{"formula": "Cd(BF₄)I", "sg": "C2/m, #12", "xc": "r2SCAN+rVV10", "nearest neighbours (B–F) [Å]": 1.35, "nearest neighbours (Cd–F) [Å]": 2.21, "nearest neighbours (Cd–I) [Å]": 2.76}
{"formula": "TlU₃O₉", "sg": "Cmmm, #65", "xc": "HSE06", "computed band gap [eV]": 2.8}
{"formula": "Gd₄Si₃S₁₂", "sg": "R3c, #161", "xc": "r2SCAN", "nearest neighbours (Si–S) [Å]": 2.11, "nearest neighbours (Gd–S) [Å]": 2.79}
{"formula": "NaNdO₂", "sg": "I4₁/amd, #141", "xc": "r2SCAN", "strongest infrared line [cm-1]": 275, "strongest infrared line's intensity [km/mol]": 1156, "total infrared intensity [km/mol]": 2931, "highest polar longitudinal frequency [cm-1]": 570}
{"formula": "Zr₂CoNi", "sg": "P2₁/m, #11", "case": "(001) in-plane biaxial strain of +1%, no out-of-plane cell relaxation", "xc": "PBEsol", "lowest optical phonon at the zone centre (negative if imaginary) [cm⁻¹]": 90.04}
{"formula": "GdMgGa", "sg": "P-62m", "xc": "r2SCAN", "nearest neighbours (Mg–Ga) [Å]": 2.83, "nearest neighbours (Gd–Ga) [Å]": 3.11}
{"formula": "Hf2MnRu", "sg": "Fm-3m", "case": "on the lattice of Ta2MnRu", "xc": "r2SCAN", "mean distance to the nearest neighbour [Å]": 2.688, "mean distance from the Hf site to its 8 nearest neighbours [Å]": 2.688}
{"formula": "Ti₂CoIr₉", "sg": "P4/mmm, #123", "xc": "r2SCAN+SOC", "orbital moments (spins along c, Ti) [μB]": -0.011, "orbital moments (spins along a, Ti) [μB]": -0.003}
{"formula": "Cs4PrAc3S8", "sg": "R-3m", "xc": "r2SCAN+rVV10", "remark": "4f levels left out", "computed band gap with spin-orbit coupling [eV]": 2.71}
{"formula": "1L-MoTeS/1L-PdS₂", "xc": "HSE06 with r2SCAN's spin-orbit shift", "computed lower sheet's gap [eV]": 2.21, "computed upper sheet's gap [eV]": 1.49}
{"formula": "C15 HfMo₂", "xc": "PBEsol", "formation energy [eV/atom]": -0.2, "observed": "formation enthalpy = -19.2 kJ/mol (powder, high-temperature direct synthesis calorimetry)"}
{"formula": "Zr₄Cr₄Si₇", "sg": "I4/mmm, #139", "xc": "r2SCAN", "magnetic moment [μB/atom]": 0.0}
{"formula": "C₁₂H₂₂CaO₁₄", "sg": "C2, #5", "xc": "r2SCAN", "refractive indices for light polarised (at θ = 55° from z and φ = 0° from x)": 1.540, "refractive indices for light polarised (along b)": 1.597, "refractive indices for light polarised (at θ = 35° from z and φ = 180° from x)": 1.618}
{"formula": "NaCd₂Zn₂As₃", "sg": "R3̄m, #166", "xc": "r2SCAN", "energy above hull [meV/atom]": 0.0, "cohesive energy [eV/atom]": 2.19, "density [g/cm³]": 5.49}
{"formula": "Cs₂CaI₄", "sg": "I4/mmm, #139", "xc": "HSE06+BSE", "binding energy of the lowest direct exciton [eV]": 0.786, "refractive index at 589 nm with excitons": 1.986}
{"formula": "CaCr₂O₄", "sg": "Pmmn, #59", "case": "calculated at 600 K", "xc": "r2SCAN+U", "lattice thermal conductivity [W/(m K)]": 8.7, "isotopically pure lattice thermal conductivity [W/(m K)]": 8.8, "lattice thermal conductivity in 100 nm grains [W/(m K)]": 6.5, "lattice thermal diffusivity [mm²/s]": 2.7, "isochoric heat capacity [MJ/(m³ K)]": 3.26, "heat capacity weighted anharmonic linewidth percent of frequency": 1.7}
{"formula": "La₄PNSe₂", "sg": "P2/m, #10", "xc": "r2SCAN+rVV10", "reflectance (450 nm) [%]": 26, "reflectance (550 nm) [%]": 19, "reflectance (633 nm) [%]": 10, "reflectance (650 nm) [%]": 9}
{"formula": "Dy2S3", "sg": "Pnma", "case": "at 300 K", "xc": "r2SCAN", "cubic forces at classical thermal displacements percent of harmonic": 15, "four phonon percent of heat carrying phonons scattering": 5, "tunnelling percent of conductivity": 6}
{"formula": "zincblende InAs", "sg": "F4̄3m, #216", "case": "point defect S_As, growth conditions giving the lowest defect formation energy", "xc": "r2SCAN+rVV10 with HSE06 band edges", "remark": "further charges may be stable", "formation energy with Fermi level at valence band top (charge +1) [eV]": -0.34, "formation energy with Fermi level at valence band top (charge 0) [eV]": 0.08}
{"formula": "AlB2-type YB₂", "xc": "r2SCAN", "volume [Å³/atom]": 12, "observed": "volume = 11.98 Å³/atom (diffraction)"}
{"formula": "K₂InPuO₆", "sg": "Fm3̄m, #225", "xc": "r2SCAN", "electron density of states mass [m_e]": 24, "effective density of conduction states at 300 K [per cm³]": 2.9e+21, "distance to the next conduction band of its spin [eV]": 0.00, "hole mass [m_e]": 2.9, "hole density of states mass [m_e]": 5.8, "effective density of valence states at 300 K [per cm³]": 3.5e+20}
{"formula": "Hf₂TiPd₄As₄", "sg": "Pm, #6", "xc": "r2SCAN", "states at the Fermi level [per eV per atom]": 0.12}
{"formula": "β-PdCl2", "sg": "R-3", "xc": "r2SCAN+rVV10", "electron density of states mass [m_e]": 1.9, "effective density of conduction states at 300 K [per cm³]": 6.4e+19, "distance to the next conduction band [eV]": 0.18, "hole mass [m_e]": 9.7, "hole density of states mass [m_e]": 17, "effective density of valence states at 300 K [per cm³]": 1.7e+21}
{"formula": "BaPbGeO₄", "sg": "P2₁2₁2₁, #19", "xc": "r2SCAN", "rms displacement at 298 K (Ba, a) [Å]": 0.098, "rms displacement at 298 K (Ba, b) [Å]": 0.089, "rms displacement at 298 K (Ba, c) [Å]": 0.098, "rms displacement at 298 K (Pb, a) [Å]": 0.109, "rms displacement at 298 K (Pb, b) [Å]": 0.108, "rms displacement at 298 K (Pb, c) [Å]": 0.108}